First-principles data

half-Heusler LiZnAs (F-43m), at 4 GPa by PBEsol => lattice constant a 5.776 Å, density 5.076 g/cm³, mean distance to the nearest neighbour 2.501 Å, shortest distance from Zn to its first shell of neighbours 2.501 Å, longest distance from Zn to its first shell of neighbours 2.501 Å, change in volume -5.607 %; vs experiment: LiZnAs (zincblende, F-43m) at ambient pressure: density 4.58 g/cm³; LiZnAs (C1, F-43m) at ambient pressure: a = 5.91 Å
W2Br3Cl3 (P-62m) by r2SCAN+U+rVV10 => volume 28 Å³/atom
TeSe5 (P2), start: r²SCAN by derived from G0W0 from r2SCAN => computed mismatch between the G0W0 gap and 0.8 eV 0.02 eV
ZrIrSi (Pnma) by r2SCAN => computed band gap 0.0 eV; vs experiment: band gap 0 eV (C37 (Co2Si type), a metal, no gap)
MnV2N3 (P-62m), no spin by r2SCAN => bulk modulus 361 GPa
Nb2VCN2 (I4mm) by PBEsol => density 7.585 g/cm³, mean distance to the nearest neighbour 2.092 Å, lattice constant a 3.067 Å, lattice constant c 12.88 Å, mean distance from the Nb site to its 6 nearest neighbours 2.172 Å
PbAu2F8 (P422) by HSE06 => net magnetic moment 0.0 μB/atom
Zr2CdC (0001) (P63/mmc) by r2SCAN+rVV10 => surface energy 1.6 J/m2
ScSbO3 (Pnma) by HSE06 => computed least direct gap 3.55 eV
ScAgO2 (P63/mmc) by AM05 => volume 14 Å³/atom
InGaS2 (P3m1), sheet, 1 layer by PBE+D3(BJ) => cleavage energy 0.3 J/m2
CsTl4Cl5 (I4/m) by PBE => density 5.10 g/cm³, energy above competing phases 5 meV/atom, cohesive energy 2.83 eV/atom
SrPd2Si2 (I4/mmm) by PBEsol => computed band gap 0.0 eV
M'-YTaO4 (P2/c) by MS2 (remark: doubtful: it includes the strain energy of another functional's geometry) => formation energy -3.3 eV/atom; vs experiment: formation enthalpy -2067 kJ/mol (M' monoclinic, powder, 298 K, oxide melt solution calorimetry with literature oxide enthalpies)
Y2MnFeO6 (P21/c) by r2SCAN+U => density 5.65 g/cm³, energy above competing phases 20 meV/atom
LaBr2F (P63/mmc) by HSE06 => computed least direct gap 4.94 eV
Tl8Bi2O7 (P2), no spin by r2SCAN => volume 23 Å³/atom
Cu3Ni4O7 (R3) by r2SCAN => volume 9 Å³/atom
Rb2AgVSe4 (Fddd) by r2SCAN+rVV10 => volume 30 Å³/atom; vs experiment: volume 30.71 Å³/atom (diffraction)
VFeSb (F-43m), at 2 GPa by BLYP => computed band gap 0.4 eV
ScNbO4 (Cmmm) by MACE-MPA-0 (machine-learned potential) => volume 12 Å³/atom
RbBaNiH6 (F-43m) by r2SCAN => density 3.77 g/cm³, energy above competing phases 27 meV/atom, cohesive energy 2.75 eV/atom, states at Fermi level 0.20 per eV per atom
InGa2BO6 (Pnma) by r2SCAN (remark: or more) => hole mass in the heaviest direction 50 mₑ
Ru3Mo (Pm-3m) by AM05 => volume 14 Å³/atom
ZnBe2SeS2 (Imm2) by a learned potential, on a structure that the potential relaxed and DFT didn't => volume by a learned potential, on a structure that it relaxed and DFT didn't 16.69 Å³ per atom, formation energy by a learned potential, on a structure that it relaxed and DFT didn't -1.111 eV per atom, energy above rivals by a learned potential, on a structure that it relaxed and DFT didn't 70 meV per atom
KRhTe2 (R-3m) by r2SCAN => density 5.86 g/cm³, energy above competing phases 1 meV/atom
AlB2-type ZrB2 (P6/mmm), +1.6% uniaxial strain along [11-20] by PET-MAD-S 1.6 (machine-learned potential) => volume 10 Å³/atom; vs experiment: unstrained ZrB2 (P6/mmm): volume 10.18 Å³/atom (diffraction)
D019 YAl3 (P63/mmc) by RPBE => volume 20 Å³/atom
YTh (P4/mmm) by isotropic Eliashberg theory in PBEsol => superconducting temperature by isotropic Eliashberg theory 2.7 K
AlB2-type TiB2 (P6/mmm), +1% biaxial strain in the (0001) plane by PET-OMat-S (machine-learned potential) (remark: without LO-TO splitting) => highest zone-center phonon frequency 846 cm-1
Ba3AsAt3 (Pmmm) by r2SCAN => density 5.45 g/cm³, energy above competing phases 27 meV/atom
AlB2-type HfB2 (P6/mmm), at 10 GPa by PET-MAD-S 1.6 (machine-learned potential) => lowest optical phonon at the zone centre (negative if imaginary) 466.2 cm⁻¹